According to r2SCAN, SrPtGeSi (Cmcm) has a principal component of the electric field gradient at the strontium site of 2.15 ×10²¹ V/m², an EFG asymmetry parameter η at the Sr site of 0.44, an absolute value of eQV_zz/h at the strontium nucleus of 15.8 MHz, a Sr NQR frequency ν_NQR (highest line) of 2.60 MHz and a principal component of the electric field gradient at the germanium site of 6.88 ×10²¹ V/m².

According to HSE06 + SOC, electron transport in triclinic AlGaMgSe2Te2 (P1) has a thermopower S with 1e+18 carriers/cm³ at 600 K of -539 uV/K, a thermopower S with 1e+19 carriers/cm³ at 600 K of -344 uV/K, a thermopower S with 1e+20 carriers/cm³ at 600 K of -174 uV/K and a thermopower S with 1e+21 carriers/cm³ at 600 K of -65 uV/K.

According to r2SCAN, YCu2Si2 (I4/mmm) has a density of states within about 0.2 eV of the Fermi energy of 0.220 states/eV per atom, a G_Hill of 79.39 GPa, an E_Hill of 196.5 GPa, an elastic stiffness coefficient c11 of 225.2 GPa, an elastic stiffness coefficient c12 of 53.82 GPa and an elastic stiffness coefficient c13 of 87.29 GPa.

According to r2SCAN, orthorhombic Ga4PdRhSr2 (Amm2) has a K0 of 59 GPa.

According to PET-OMat-S (machine-learned potential), YZrTi2P2 (I4mm) has a softest optical mode frequency at q = 0 (negative if unstable) of 140.9 cm-1.

At the r2SCAN level, monoclinic AuBa2In3 (Cm) shows a mean Bader basin volume V_Bader of Ba of 29.0 Å^3, a mean Bader basin volume V_Bader of Au of 33.6 Å^3 and a mean Bader basin volume V_Bader of In of 31.7 Å^3.

According to r²SCAN+rVV10, NO2F (Cmcm) has a theoretical bandgap energy of 4.86 eV.

According to HSE06, 4H-Ag (P63/mmc) (-1.2% uniaxial strain along [11-20]) has a softest optical mode frequency at q = 0 (negative if unstable) of 42.36 cm-1.

At the r²SCAN+U level, triclinic Cs2Np3O14Se2 (P-1) shows a mean Bader basin volume V_Bader of Cs of 37.8 Å^3, a mean Bader basin volume V_Bader of Np of 14.3 Å^3, a mean Bader basin volume V_Bader of Se of 18.0 Å^3 and a mean Bader basin volume V_Bader of O of 16.3 Å^3.

At the HSE06 level, hexacelsian (barium aluminosilicate) (P-3) shows an a-axis length of 5.292 Å, a c-axis length of 7.867 Å, a ρ of 3.268 g/cc and an average distance from each atom to its closest neighbor of 1.720 Å. Experiment gives BaAl2Si2O8 (P-3) a = 5.25, c = 7.84 Å (X-ray diffraction). Experiment gives BaAl2Si2O8 (barium feldspar, C2/c) a density of 3.37 g/cm³.

At the PBEsol level, a (11-20)-oriented rhombohedral CdHg2Se5Zn2 surface (R3m) (6.3 Å film) shows a surface IP of 5.52 eV.

According to r2SCAN, monoclinic AgCNO (Cm) (remark: doubtful: it includes the strain energy of another functional's geometry) has a formation energy per atom of 0.36 eV per atom.